We ran DFT (r2SCAN) on raspite (PbWO₄) (space group #14) and found that its bulk elastic modulus is 58 GPa. As measured, PbWO4 (I41/a) has a bulk modulus of 67 GPa. We ran DFT (r2SCAN) on Ti3VO5 (space group Cm) and found that its bulk elastic modulus is 193 GPa. When Ac1 C2 Ni1 (space group #76) is calculated with DFT (r2SCAN), the bulk elastic modulus is 125 GPa. We ran DFT (r2SCAN) on B1 Nb2 (space group #140) and found that its bulk elastic modulus is 230 GPa. When Al1 Fe1 Pd6 (space group #65) is calculated with DFT (r2SCAN), the bulk elastic modulus is 175 GPa. When Na2 O5 Si2 (space group #14) is calculated with DFT (r2SCAN), the bulk elastic modulus is 49 GPa. When Co1 Ir1 Si4 (space group #166) is calculated with PET-OMat-S (machine-learned potential), the bulk elastic modulus is 167 GPa. We ran r2SCAN+rVV10 on Cd14 Sn1 Te16 (space group #121) and found that its bulk elastic modulus is 35 GPa. We ran DFT (PBEsol) on ordered Ta₀.₂₅Nb₀.₇₅C (space group #221) and found that its bulk elastic modulus is 327 GPa. When Bi2Ge2Se5 (space group P-3m1) is calculated with r2SCAN+rVV10, the bulk elastic modulus is 31 GPa. We ran DFT (r2SCAN) on Si1 Ti2 (space group #140) and found that its bulk elastic modulus is 149 GPa. When Ni1 Te4 Zr2 (space group #8) is calculated with r2SCAN+rVV10, the bulk elastic modulus is 56 GPa. When Na4 Nb1 O4 (space group #139) is calculated with DFT (r2SCAN), the bulk elastic modulus is 113 GPa. We ran DFT (r2SCAN) on Ca1 Cu5 P2 (space group #71) and found that its bulk elastic modulus is 114 GPa. We ran r2SCAN+rVV10 on In1 K2 Na1 Sb2 (space group #64) and found that its bulk elastic modulus is 23 GPa. When As1 Mn1 Pd1 (space group #189) is calculated with DFT (r2SCAN), the bulk elastic modulus is 119 GPa. When P4 Sb1 Sr8 (space group #12) is calculated with r2SCAN+rVV10, the bulk elastic modulus is 22 GPa. We ran DFT (r2SCAN) on Al6 W1 Zr1 (space group #123) and found that its bulk elastic modulus is 132 GPa. We ran DFT (r2SCAN) on Mn5PdS8 (space group C2/m) and found that its bulk elastic modulus is 76 GPa. When Ga5 Sb3 Se3 (space group #25) is calculated with DFT (r2SCAN), the bulk elastic modulus is 38 GPa. When C3H2K2O5 (space group P21/c) is calculated with r2SCAN+rVV10, the bulk elastic modulus is 30 GPa. We ran vdW-DF-cx, Reuss's bound, as under hydrostatic pressure on CeRhAs (space group Pnma) and found that its bulk elastic modulus is 70 GPa. As measured, it has a bulk modulus of 70 GPa (250 K, synchrotron powder XRD in a diamond anvil cell to 2.5 GPa). When orthorhombic CsPbBr₃ (space group #62) is calculated with PBE+D3, the bulk elastic modulus is 18 GPa. In experiments on CsPbBr3 (Pnma), the bulk modulus is 17.5 GPa (orthorhombic perovskite, 300 K, high-pressure synchrotron powder XRD). We ran DFT (r2SCAN) on Sr2ScSbO6 (space group P21/c) and found that its bulk elastic modulus is 159 GPa.